Formula & Space group & Case & Theory & Remark & Result & measured \\
\hline
InB$_3$N$_4$ & P-43m & - & MACE-MPA-0 (machine-learned potential) & - & lowest zone-center optical phonon frequency (negative if imaginary) 232.6 cm⁻¹ & - \\
HfTiN2BrCl & Pm & - & LDA & doubtful: it includes the strain energy of another functional's geometry & formation energy from the elements -1.9 eV/atom & - \\
In$_2$Ba$_3$N$_4$ & Pnna & - & DD-RSH-CAM with spin-orbit coupling & - & calculated E$_{gap}$ 2.3 eV & - \\
SrRa$_2$Si$_2$O$_7$ & P-42$_1$m & - & r2SCAN & - & mass density 5.43 g/cm3; atomisation energy per atom 6.00 eV/atom & - \\
chalcopyrite AlAgTe$_2$ & - & - & HSE06@PBE & - & calculated minimum direct energy gap 2.012 eV & band gap = 2.27 eV (300 K, room-temperature measurement quoted from Tell et al.) \\
LiSrScF6 & C2 & - & DD-r²SCANH with spin-orbit coupling & - & calculated E$_{gap}$ 13.3 eV & - \\
CdAs$_2$O$_6$ & P-31m & at 1.5 GPa & PET-OMat-S (machine-learned potential) & - & lowest zone-center optical phonon frequency (negative if imaginary) 128.9 cm⁻¹; Tr(κ$_L$)/3 at 300 K 9.706 W/(m K); basal-plane (⊥ c) lattice thermal conductivity at T = 300 K 12.04 W/(m K); κ$_L$,c(300 K) 5.045 W/(m K); isotopically pure lattice thermal conductivity κ$_{pure}$ at 300 K, averaged over x, y and z 9.828 W/(m K) & - \\
Mg$_7$S$_6$Se & Imm2 & Sb$_\text{S}$ (site 2 of 3), 8.33% Sb & r2SCAN & - & lattice parameter along the a axis 4.044 Å; b-axis length 28.75 Å; cell length c 5.733 Å; ⟨d⟩ from the doped site to its 4 NNs 2.782 Å; volumetric strain based on volume per atom 3.210 % & - \\
TlY & Pm-3m & on the lattice of MgTl & r2SCAN & - & N(E) within ~0.2 eV of E$_F$ 0.543 states/eV per atom; mean carrier speed at the Fermi energy 3.494 10⁵ m/s & - \\
GdN & Fm-3m & - & PBEsol & - & volume per atom 15 Å³/atom & volume = 15.62 Å³/atom (diffraction) \\
InTlS$_2$ & I4/mcm & - & PBEsol & - & total magnetic moment per atom 0.0 μ_B/atom & - \\
Ta$_2$LuYO$_8$ & P2 & - & r²SCAN0 & - & calculated E$_{gap}$ 6.9 eV & - \\
LiZnP & F-43m & - & GW (G0W0 from PBE) & - & calculated minimum direct energy gap 2.402 eV & - \\
BiAg$_2$Mg$_2$Sb & P-4m2 & - & LDA & - & volume per atom 23 Å³/atom & - \\
BiTlF$_4$ & R-3m & - & r2SCAN & - & volume per atom 18 Å³/atom & - \\
PbPd$_3$ & Pm-3m & - & PBEsol+SOC & doubtful: the average over energy may be far from the value at the Fermi level itself, and can even change the other way & N(E) within ~0.2 eV of E$_F$ 0.342 states/eV per atom & - \\
AgCl3 & P-3m1 & - & PBE & - & formation energy from the elements -0.2 eV/atom & - \\
Ta2Be & I4/mcm & - & PBEsol & without LO-TO splitting & highest optical phonon frequency at Γ 584 cm⁻¹ & - \\
WTa$_3$C$_3$ & P2/m & no spin & r2SCAN & - & formation energy from the elements -0.6 eV/atom & - \\
AlGaP$_2$ & P3m1 & - & PET-OMAD-S (machine-learned potential) & - & volume per atom 20 Å³/atom & - \\
epsilon-In$_2$S$_3$ & - & - & r²SCAN+rVV10 & without LO-TO splitting & highest optical phonon frequency at Γ 348 cm⁻¹ & In2S3 (beta, I41/amd): highest zone-centre phonon = 368 cm⁻¹ (300 K, Raman) \\
Y3O4Br & Cmcm & - & r2SCAN & - & hole polaron level above the VBM 1.56 eV; self-trapping energy for holes 0.57 eV & - \\
Be$_3$Mn & P4/mmm & - & r2SCAN & - & mass density 3.93 g/cm3; energy above the lowest-energy combination of other phases 72 meV atom⁻¹; atomisation energy per atom 3.77 eV/atom; electronic DOS g(E$_F$) 0.33 per eV per atom & - \\
RbAlSe2 & I-42d & temperature: 300 & Boltzmann equation in PET-MAD, on a structure that the potential relaxed and DFT didn't & - & average κ$_L$ at 300 K (MLIP, BTE) 0.81 W/(m K); κ$_L$ along the highest-κ$_L$ direction (BTE, MLIP, 300 K) 0.97 W/(m K); lattice contribution to the thermal conductivity at 300 K, minimized over direction (Boltzmann equation, ML interatomic potential) 0.50 W/(m K); anisotropy factor κ$_{lat}$(max)/κ$_{lat}$(min) at T = 300 K from the BTE with MLIP force constants 1.95; isotopically pure mean κ$_L$ at 300 K (MLIP, BTE) 0.82 W/(m K); average phonon linewidth as a percentage of frequency at 300 K from a BTE calculation with a machine learning potential (MLP) 7.3 % & - \\
ZnAuY$_2$ & P4/mmm & no spin & r2SCAN & - & shear modulus G 40 GPa; modulus of elasticity 103 GPa & - \\
P2SeS2 & Cm & - & r²SCAN+rVV10 & - & calculated E$_{gap}$ 1.7 eV & - \\
SnBeF$_4$ & P2$_1$/m & - & a symmetry test for piezoelectricity & - & absolute c-axis piezoelectric strain coefficient d$_{33}$ 0.0 pC/N; largest squared coupling factor of the longitudinal thickness mode 0.0 %; maximum longitudinal piezoelectric strain coefficient 0.0 pC/N; largest e$_{33}$ over all crystal orientations 0.00 C/m²; largest transverse piezoelectric stress coefficient e$_{31}$,f of a film clamped in plane 0.00 C/m²; highest longitudinal piezoelectric g constant 0 mV m/N & - \\
CaIrSb & F-43m & - & PBEsol & - & shear modulus G 32 GPa; modulus of elasticity 87 GPa & - \\
LiBTe2 & I-42d & - & r²SCAN+rVV10 & - & volume per atom 23 Å³/atom & - \\
Ni$_3$Pt$_3$FeMn & P-4m2 & on the lattice of MnFeCo3Ni3 & WC & - & total magnetic moment per atom 0.9 μ_B/atom & - \\
BeNi$_2$NaAs & I4/mmm & - & r²SCAN+rVV10 & - & mass density 5.49 g/cm3; energy above the lowest-energy combination of other phases 35 meV atom⁻¹; atomisation energy per atom 3.98 eV/atom; electronic DOS g(E$_F$) 0.31 per eV per atom & - \\
WCu$_2$O$_4$ & Fmm2 & - & r2SCAN & - & mass density 6.75 g/cm3; energy above the lowest-energy combination of other phases 31 meV atom⁻¹ & - \\